## YPt2GaGe (P4/nmm)
DFT-r2SCAN results
first-neighbor distance r(Pt–Ge): 2.39 Å
first-neighbor distance r(Pt–Ga): 2.53 Å
first-neighbor distance r(Y–Pt): 3.18 Å

## zinc-blende InAs, As vacancy, under the most favorable growth conditions for the defect
r²SCAN+rVV10 with HSE06 band edges results
energy of defect formation with the Fermi level at the gap centre: 1.76 eV

## NbPtSi (Pnma)
DFT-r2SCAN results
shear modulus: 90.4 GPa
Young's modulus: 240 GPa
ν: 0.33
theoretical density: 11.5 g cm⁻³
bulk modulus under hydrostatic loading: 230 GPa
universal anisotropy factor AU: 0.16

## Ag19Te2 (P-4m2)
r²SCAN+rVV10 results
theoretical density: 9.50 g cm⁻³
energy relative to the most stable decomposition products: 45 meV per atom
atomisation energy per atom: 3.08 eV atom⁻¹
DOS at the Fermi level: 0.32 per eV per atom

## SmAuSb2 (P4/nmm)
r²SCAN+rVV10 results
shear modulus: 33 GPa
Young's modulus: 87 GPa

## Ni1.25Mg0.75V2O7 (P21/c), random alloy
DFT-HSE06 results
theoretical electronic band gap: 4.02 eV

## B1 LaBi
DFT-PBEsol results
cell volume per atom: 35.2 Å^3/atom

## HoCuP2 (P4/nmm)
DFT-r2SCAN results
interband ε2 at 0.5 eV: 19
interband ε2 at 0.75 eV: 21
interband ε2 at 1 eV: 13
interband ε2 at 1.25 eV: 11
interband ε2 at 1.5 eV: 11
interband ε2 at 2 eV: 11

## Ba2SrTi3O9 (Cmm2)
DFT-r2SCAN results
hydrostatic pressure coefficient of the energy gap: 6.0 meV/GPa
theoretical change in band gap per unit volumetric strain: -0.77 eV
bulk modulus under hydrostatic loading: 127 GPa

## PdZr2S4 (Cm)
DFT-r2SCAN results
stiffness coefficient c46: -14.7 GPa

## Sr4CaYCu4Ga2O14 (C2)
DFT-r2SCAN results
g(EF): 0.12 per eV per atom

## Sr2CaBN3 (P4/mmm), Si-on-B substitution
r²SCAN with HSE06 band edges results
remark: further charges may be stable
E_ZPL (electron capture, initial charge 0): 1.22 eV
Franck–Condon relaxation energy on electron trapping by the 0 charge state: 0.62 eV
average phonon energy ⟨ħω⟩ for electron trapping at a defect of charge 0: 67 meV
Huang–Rhys factor S (lower bound, electron capture, q = 0): 9.2
classical CC-diagram barrier to nonradiative electron trapping by a defect of charge 0: 0.14 eV
photoluminescence peak energy for radiative recombination of a conduction-band electron with the defect in charge state 0: 0.60 eV

## Cd2MgZn3Se6 (P1)
HSEsol results
theoretical lowest direct bandgap: 2.054 eV

## NiZnAl4 (P4/mmm)
DFT-r2SCAN results
cell volume per atom: 14.4 Å^3/atom

## Ca3Dy2Ge3O12 (Ia-3d), (211) surface plane
DFT-r2SCAN results
remark: may be polar
specific surface energy: 1.73 J/m^2

## SrCa3La2Sb2O12 (P1)
r²SCANh results
high-frequency dielectric constant: 3.65
wavenumber of the lowest optical phonon at the Γ point: 90 cm-1
maximum zone-center phonon frequency with LO-TO splitting: 709 cm-1

## Zr (Fm-3m), (110) surface
DFT-r2SCAN results
specific surface energy: 1.74 J/m^2
measured: Zr (α (hcp), P63/mmc): mean surface energy = 1.9 J/m²

## LaZr9O20 (P1)
DFT-r2SCAN results
lanthanum electric field gradient (Vzz): -9.43 ×10²¹ V/m²
asymmetry parameter η of the La EFG tensor: 0.61
magnitude of the La quadrupole coupling constant: 47.0 MHz
highest ν_NQR(La): 9.67 MHz

## film of orthorhombic RuGa2(001) on monoclinic BaO2H2(10-1)
r²SCAN+rVV10 results
interface separation energy: 0.732 J/m^2
shortest nearest-neighbour distance across the interface: 2.20 Å
interface dipole potential step ΔV: 2.35 eV

## Ba5Sb2 (C2/c)
r²SCAN+rVV10 shifted to the HSE06 gap results
index of refraction at 589 nm for light polarized 21° from the c-axis: 2.90
refractive index at 589 nm for light polarized along b: 2.99
refractive index at 589 nm in a direction 14° from the a axis: 3.36

## Ti2TaWMo2Co2 (Pmm2), periodic 2/2 multilayer
DFT-PBEsol results
cell volume per atom: 14.5 Å^3/atom

## SbB3O6 (C2)
DFT-r2SCAN results
Froehlich coupling parameter of the electron polaron: 2.75
conduction-band polaron binding energy: 197 meV
electron polaron effective mass: 1.6 m_e
Fröhlich coupling constant α for holes: 5.31
polaronic binding energy of a hole: 389 meV
mean polar LO phonon energy: 69 meV

## Ba2MnTeO6 (Fm-3m)
DFT-r2SCAN results
TN: 40 K
mean-field ordering temperature: 93 K
Curie–Weiss temperature: -235 K
bandwidth of spin-wave excitations: 18 meV
spin-wave velocity vsw (maximum): 11 km/s
minimum spin-wave velocity: 3.0 km/s
measured: Néel temperature = 20 K, Curie-Weiss temperature = -168 K (from the magnetic susceptibility, on a powder)

## HfNiRuZn (Pmmm)
DFT-r2SCAN results
per-atom electron population of the occupied Zn(3d) states: 9.9
band center ε_3d − EF of occupied Zn states: -7.44 eV

## Sc3As2Se (Immm)
DFT-r2SCAN results
cell volume per atom: 20.5 Å^3/atom

## In2Al3As4Sb (I-4m2), Sn substituting for As (site 2 of 2), 1 in 12
DFT (LDA) results
remark: doubtful: it includes the strain energy of another functional's geometry
energy of substitution: 1.74 eV

## spinel ZnCr2O4
r²SCAN+U results
ΔHf: -2.26 eV atom⁻¹
measured: formation enthalpy = -1550 kJ/mol (298 K, thermochemical tables)

## YMgCuP2 (P3m1), T/K = 300
DFT-r2SCAN results
lattice thermal conductivity along the a axis: 2.9 W m-1 K-1
b-direction phonon thermal conductivity kph: 2.9 W m-1 K-1
phonon thermal conductivity parallel to c: 1.5 W m-1 K-1

## ZrPtZn3 (P21/m)
DFT-r2SCAN results
per-atom electron population of the occupied Zr(4d) states: 3.5
band center ε_4d − EF of occupied Zr states: -2.11 eV
per-atom electron population of the occupied Pt(5d) states: 9.2
band center ε_5d − EF of occupied Pt states: -3.61 eV
per-atom electron population of the occupied Zn(3d) states: 9.9
band center ε_3d − EF of occupied Zn states: -7.53 eV

## HfTiHg (P4/nmm)
MS2 results
density of electronic states g(E) within roughly 0.2 eV on either side of the Fermi level: 0.993 states/eV per atom

## Sc6Sb2TeSe3 (C2/m)
DFT-HSE06 results
theoretical electronic band gap: 0.00 eV

## BaMnRuP2 (I-4m2)
DFT-r2SCAN results
saturation magnetization: 0.27 T
degree of spin polarisation at the Fermi energy: -1 %